RuNi3Ge2Si2 (Amm2, orthorhombic), uniaxial strain ∥ [010]: +2%, transverse dimensions constant
functional: SG4
density of states within about 0.2 eV of the Fermi energy: 0.207 states/eV per atom

Zr6ZnSn2 (P-62m, hexagonal)
functional: r²SCAN
λ_dip (reflectance): 440 nm
reflectance at the dip: 41 %

V5Sb (Cmmm, orthorhombic)
functional: r²SCAN
ρλ product along the least favorable axis: 17.3 ×10⁻¹⁶ Ω m²
spin polarisation of the current: 31 %

monolayer InOBr stacked on monolayer In2Se3-tet
functional: r²SCAN+rVV10 with HSE06 band edges
conduction-band offset (InOBr minus In2Se3-tet): -0.301 eV

Li2TlPSe4 (I-42m, tetragonal)
functional: r²SCAN+rVV10
n-type DOS effective mass: 1.3 m₀
conduction-band effective DOS at 300 K: 3.7e+19 per cm³
energy of the next conduction band above the lowest one: 1.13 eV
hole effective mass mp*: 0.51 m₀
density of states effective mass of holes: 2.4 m₀
valence band effective density of states Nv at 300 K: 9.5e+19 per cm³

Rb2Si2S5 (C2/c, monoclinic)
functional: HSE
ε_inf: 3.45
refraction index: 1.86
birefringence magnitude: 0.014
reflectance in the transparent region below the gap: 0.090
electronic polarisability: 26.4 Å³ per formula unit

CaLaAu3 (Cmcm, orthorhombic)
functional: r²SCAN
enthalpy of formation: -0.85 eV/atom

Rb4Ce3USe8 (R-3m, rhombohedral)
functional: r²SCAN+rVV10
energy above the convex hull: 0.0 meV/atom
cohesive energy per atom: 4.67 eV/atom
density: 5.17 g/cm³
heat of formation with spin-orbit effects included: -1.907 eV/atom

CsAuUS3 (Cmcm)
functional: r²SCAN+rVV10
absolute difference between majority- and minority-spin VBM energies: 0.90 eV
conduction band edge splitting ΔEc between spin channels: 0.89 eV

Mn24Al5 (I-43m)
functional: r²SCAN
orbital-resolved DOS at EF for Mn 3d (eV⁻¹ per Mn atom): 0.54
orbital-resolved DOS at EF for Al 3p (eV⁻¹ per Al atom): 0.18

Hf2Pt2AlSb (I-42d, tetragonal)
functional: r²SCAN + spin-orbit coupling
remark: The undoped crystal's own electrons and holes change the coefficient by 10 μV/K or more up to 10¹⁸ per cm³ at 900 K, and the second set's often at heavier doping and lower temperature too. Those values hang on the gap, and on giving electrons and holes the same relaxation time. HSE06 gives these bands a gap of 1.24 eV
intrinsic electron or hole concentration at 600 K: 6.7e+15 per cm³
intrinsic electron or hole concentration at 900 K: 4.2e+17 per cm³

ScPd2Sb (I4/mmm, tetragonal)
functional: r²SCAN
mean imaginary dielectric constant ε₂ due to interband transitions at wavelengths of 800 to 2500 nm: 26

Ca2Au3ZnAl4 (P-4m2)
functional: r²SCAN
average volume per atom: 19.9 Å³/atom

PdPt2Ga6 (P-3m1, trigonal)
functional: r²SCAN
imaginary part of the interband dielectric function at 0.5 eV: 51
imaginary part of the interband dielectric function at 0.75 eV: 25
imaginary part of the interband dielectric function at 1 eV: 21
imaginary part of the interband dielectric function at 1.25 eV: 16
imaginary part of the interband dielectric function at 1.5 eV: 8.5
imaginary part of the interband dielectric function at 2 eV: 5.4

AuGeTe3 (C2/m, monoclinic)
functional: r²SCAN+rVV10
real part of the dielectric function at 633 nm: 3.9
ε″(633 nm): 16

Ca3PBr3 (I4_132, cubic)
functional: r²SCAN+rVV10
energy above the convex hull: 0.0 meV/atom
cohesive energy per atom: 4.14 eV/atom
density: 3.24 g/cm³

LaS (P63/mmc)
functional: r²SCAN+rVV10
unscreened plasma frequency: 1.40 eV
root-mean-square Fermi velocity: 3.35 ×10⁵ m/s
ρ0λ product: 92.4 ×10⁻¹⁶ Ω m²
smallest principal plasma frequency: 1.36 eV
maximum plasma frequency: 1.48 eV
resistivity–mean free path product along the best axis: 78.0 ×10⁻¹⁶ Ω m²

RbAcTe4 (P4/nbm, tetragonal)
functional: r²SCAN+rVV10
Rb 4p PDOS per atom integrated over occupied states: 6.0
centre of gravity of the occupied Rb 4p states with respect to the top of the valence band: -11.47 eV
Ac 6d PDOS per atom integrated over occupied states: 2.0
Ac 5f PDOS per atom integrated over occupied states: 0.4
centre of gravity of the occupied Ac 5f states with respect to the top of the valence band: -3.04 eV
Te 5s PDOS per atom integrated over occupied states: 1.8

alpha-PbO2-type GeO2 (Pbcn)
functional: HSE
calculated band gap: 4.02 eV
lab value: GeO2 (rutile, P42/mnm): band gap = 4.68 eV (10 K, optical absorption)

Ag2MgSnTe4 (I-4, tetragonal)
functional: r²SCAN + spin-orbit coupling
remark: The undoped crystal's own electrons and holes change the coefficient by 10 μV/K or more up to 10¹⁸ per cm³ at 600 K and up to 10¹⁹ at 900 K, and the second set's often at heavier doping and lower temperature too. Those values, of which some even have their sign reversed, hang on the gap, and on giving electrons and holes the same relaxation time. r2SCAN usually makes a gap too narrow. HSE06 gives these bands a gap of 0.89 eV
intrinsic conductivity per unit relaxation time (σ/τ) at T = 300 K: 5.2e-05 ×10¹⁸ per Ω m s
intrinsic conductivity per unit relaxation time (σ/τ) at T = 600 K: 0.023 ×10¹⁸ per Ω m s
intrinsic conductivity per unit relaxation time (σ/τ) at T = 900 K: 0.25 ×10¹⁸ per Ω m s

ScWN3 (P21/m), at 300 K
functional: r²SCAN
κ_lat: 16 W/m-K
isotopically pure κph: 16 W/m-K
κph with boundary scattering for 100 nm grains: 8.1 W/m-K
lattice heat diffusivity: 7.3 mm²/s
isochoric heat capacity Cv: 2.14 MJ/(m³ K)
heat-capacity-weighted anharmonic linewidth-to-frequency ratio in percent: 1.4

Ta2RhAl3 (P63/mmc)
functional: r²SCAN
imaginary part of the interband dielectric function at 0.5 eV: 47
imaginary part of the interband dielectric function at 0.75 eV: 37
imaginary part of the interband dielectric function at 1 eV: 36
imaginary part of the interband dielectric function at 1.25 eV: 34
imaginary part of the interband dielectric function at 1.5 eV: 28
imaginary part of the interband dielectric function at 2 eV: 18

Zn(NO3)2 (Pa-3, cubic)
functional: HSE
calculated direct band gap: 5.72 eV
density: 2.92 g/cm³
energy above the lowest-energy combination of other phases: -116 meV/atom

LiRuGa2 (Fm-3m)
functional: r²SCAN
absorption cross section per particle volume (C_abs/V) for a small sphere immersed in water, 400 to 700 nm: 21 μm²/μm³
absorption cross section per particle volume (C_abs/V) for a small sphere immersed in water, 700 to 1350 nm: 5.2 μm²/μm³

HfTaMo2 (P4/mmm, tetragonal)
functional: r²SCAN
orbital-resolved DOS at EF for Hf 5d (eV⁻¹ per Hf atom): 0.83
orbital-resolved DOS at EF for Ta 5d (eV⁻¹ per Ta atom): 0.66
orbital-resolved DOS at EF for Mo 4d (eV⁻¹ per Mo atom): 1.41

Nb4Rh5Ga (Pmmm, orthorhombic)
functional: r²SCAN
average volume per atom: 15.3 Å³/atom

SnS2 (R-3m), on the lattice of ZrS2
functional: rVV10
softest optical mode frequency at q = 0 (negative if unstable): 180.6 1/cm

Cs2Cu2PaS4 (C2/m)
functional: r²SCAN+rVV10
Cu–S nearest-neighbor distance: 2.32 Å
Pa–S nearest-neighbor distance: 2.71 Å
Cs–S nearest-neighbor distance: 3.42 Å

KAuS3 (C2/c, monoclinic)
functional: rSCAN
remark: doubtful: it includes the strain energy of another functional's geometry
enthalpy of formation: -0.52 eV/atom

Rb3CoO3 (P6_3/m, hexagonal)
functional: r²SCAN+U
Curie temperature (Tc): 6.4 K
magnetic ordering temperature in the mean-field approximation: 9.6 K
Curie–Weiss temperature: 9.6 K
energy span of the magnon dispersion: 2.9 meV
Dsw: 4.6 meV Å²
exchange stiffness: 0.05 pJ/m

AgCuCl6 (P-1, triclinic)
functional: r²SCAN+rVV10
⟨V_Bader⟩(Ag): 18.6 Å³
⟨V_Bader⟩(Cu): 11.4 Å³
⟨V_Bader⟩(Cl): 28.6 Å³

Mg3N2 (R-3c), (0001) surface, ending in N over 3 Mg
functional: r²SCAN
γ_surf: 1.74 J/m²